monoclinic Al₃Tm₂Si₂ [#12]
functional: r2SCAN
formation energy per atom: -0.57 eV/atom

tetragonal NiPdCo₂Fe₄ [#99]
functional: MACE-MPA-0 (machine-learned potential)
remark: doubtful: it relaxed to a cell whose proportions differ from the given one's by over 8%
formation energy per atom: 0.00 eV/atom

Ca2LaGeN [P4/mmm]
functional: r2SCAN
formation energy per atom: -1.07 eV/atom

rhombohedral HfLaN₂ [#166]
functional: PET-OMAD-S (machine-learned potential)
formation energy per atom: -1.63 eV/atom

triclinic Cu₉Ti₂O₂₂B₆ [#2]
functional: r2SCAN
formation energy per atom: -1.83 eV/atom

orthorhombic IrV [#63]
functional: r2SCAN
formation energy per atom: -0.59 eV/atom

tetragonal GaCoMn₂ [#123]
functional: MS-B86bl
formation energy per atom: -0.24 eV/atom

Ag6InBr12 [R-3]
functional: r2SCAN+rVV10
formation energy per atom: -0.46 eV/atom

monoclinic Cu₂Ba₄Sb₃P [#8]
functional: r2SCAN
formation energy per atom: -0.91 eV/atom

Sr3Cr2TiO9 [C2]
functional: r2SCAN+U
formation energy per atom: -2.91 eV/atom

rock-salt AgF [Fm-3m], no spin
functional: r2SCAN
formation energy per atom: -1.12 eV/atom
measured: AgF (Fm-3m): formation enthalpy = -205 kJ/mol, or -1.06 eV per atom (at 298 K, from a thermochemical table)

rhombohedral tetraindium tritelluride [#166]
functional: r2SCAN+SOC
formation energy per atom: -0.34 eV/atom
measured: In4Te3 (Pnnm): formation enthalpy = -235.5 kJ/mol (powder, 298.15 K, bomb calorimetry of the reaction with Te to InTe)

tetragonal Al₅NiY [#123]
functional: r2SCAN
formation energy per atom: -0.49 eV/atom

tetragonal Rh₁₂NiMn₃ [#123]
functional: r2SCAN
formation energy per atom: -0.15 eV/atom

cubic Os₄PrP₁₂ [#204]
functional: r2SCAN
formation energy per atom: -0.68 eV/atom

TiBi2AlO6 [R3]
functional: optPBE-vdW
formation energy per atom: -2.26 eV/atom

Er-123 (Cu₃ErBa₂O₇)
functional: r2SCAN
formation energy per atom: -2.07 eV/atom

Ac3Ni2MnO9 [P-3m1]
functional: r2SCAN+U
formation energy per atom: -2.71 eV/atom

tetragonal Cd₄HgTe₅ [#82]
functional: r2SCAN
formation energy per atom: -0.49 eV/atom

Ti2Ta2Ru2Co3Ni3 [R3m], 2 + 2 superlattice
functional: r2SCAN+rVV10
remark: doubtful: it includes the strain energy of another functional's geometry
formation energy per atom: -0.18 eV/atom

alpha-indium monochloride
functional: MACE-MPA-0 (a learned potential that was trained on PBE), at its own relaxed structure and not DFT's
formation energy per atom: -0.82 eV/atom
measured: formation enthalpy = -44.5 kcal/mol (298 K)

trigonal In₂Au₂Mg [#164]
functional: r2SCAN
formation energy per atom: -0.38 eV/atom

cubic GaAuZr₆ [#200]
functional: BLYP
formation energy per atom: -0.32 eV/atom

trigonal C₃HB₂N₂ [#164]
functional: r2SCAN+rVV10
formation energy per atom: -0.71 eV/atom